First-principles data

Calculations on Hf3Ga2 (P4/mbm) (+2% biaxial strain in the (001) plane) with DFT (PBEsol) yield a density of states N(E) averaged over approximately EF ± 0.2 eV of 0.959 states/eV per atom and a direction-averaged in-plane stress σip (positive for tension) of 1.118 GPa.
With DFT (PBEsol), we obtain for Nb2O3 (C2/c) a density of states N(E) averaged over approximately EF ± 0.2 eV of 0.284 states/eV per atom.
With HSE06 hybrid DFT, we obtain for Ag2HfZn (Fm-3m, No. 225) a density of states N(E) averaged over approximately EF ± 0.2 eV of 0.310 states/eV per atom, an average vF of 7.385 10⁵ m/s, an isotropic shear modulus μ (Hill approximation) of 28.09 GPa, a Young's modulus (Voigt–Reuss–Hill average) of 78.01 GPa, a C11 of 126.5 GPa and a C12 of 111.9 GPa.
With r2SCAN meta-GGA, we obtain for a (110)-oriented slab of AgAuInY (thickness of about 10 Å, with substitution of the outermost Ag by Pd) a density of states N(E) averaged over approximately EF ± 0.2 eV of 0.528 states/eV per atom.
With vdW-DF-cx, we obtain for HfSb2 (P4/nmm) a density of states N(E) averaged over approximately EF ± 0.2 eV of 0.381 states/eV per atom.
Calculations on Co2Ge2Ni (R3m, No. 160) (-1.6% strain applied along the [11-20] axis) with r2SCAN meta-GGA yield a density of states N(E) averaged over approximately EF ± 0.2 eV of 0.489 states/eV per atom, a strain energy of 1.461 meV/atom and an axial stress under uniaxial loading (tensile positive) of -2.443 GPa.
Calculations on AgAuSr(11-20) surface (P-6m2, No. 187) (4.7 Å thick) with HSE06 hybrid DFT yield a density of states N(E) averaged over approximately EF ± 0.2 eV of 0.388 states/eV per atom.
With DFT (PBEsol), we obtain for the (11-20) surface of Hf3VAl2C2 (P3m1) (4.7 Å film) a density of states N(E) averaged over approximately EF ± 0.2 eV of 0.739 states/eV per atom.
In the lab, unstrained Ni3Al (cubic Cu3Au type (L1_2), Pm-3m) shows an ordered moment of 0.075 μB (for Ni, magnetisation). Calculations on gamma′-trinickel aluminide (Pm-3m, No. 221) (biaxially strained by +2% in the (001) plane) with OFR2 yield a density of states N(E) averaged over approximately EF ± 0.2 eV of 0.735 states/eV per atom, an average vF of 2.659 10⁵ m/s, a spin polarization around the Fermi energy of -54.63 % and a largest on-site spin moment of 0.298 μ_B.
With r2SCAN meta-GGA, we obtain for La2BiAs (R-3m) a density of states N(E) averaged over approximately EF ± 0.2 eV of 0.090 states/eV per atom.
Calculations on a (110)-oriented slab of Ni4Zn (~12 Å thick ({210} of the parent cubic lattice), outermost Ni replaced by Pt) with r2SCAN meta-GGA yield a density of states N(E) averaged over approximately EF ± 0.2 eV of 0.882 states/eV per atom, a spin polarization around the Fermi energy of -59.36 % and a largest on-site spin moment of 0.699 μ_B.
With DFT (PBEsol), we obtain for GeMnSc(10-10) surface (P-62m, No. 189) (5.6 Å thick) a density of states N(E) averaged over approximately EF ± 0.2 eV of 0.876 states/eV per atom, a spin polarization around the Fermi energy of -17.18 % and a largest on-site spin moment of 3.004 μ_B.
Calculations on Bi2LaNi (P4/nmm, No. 129) with rev-vdW-DF2 yield a density of states N(E) averaged over approximately EF ± 0.2 eV of 0.716 states/eV per atom.
With r2SCAN meta-GGA, we obtain for PtRh2Sc3 (P4/mmm, No. 123) (remark: doubtful) a density of states N(E) averaged over approximately EF ± 0.2 eV of 0.422 states/eV per atom.
With HSE06 hybrid DFT, we obtain for CaAuPtGe2 (I-4m2) a density of states N(E) averaged over approximately EF ± 0.2 eV of 0.351 states/eV per atom.
Calculations on Nb3Pd (Pm-3n, No. 223) with HSE12s yield a density of states N(E) averaged over approximately EF ± 0.2 eV of 0.744 states/eV per atom.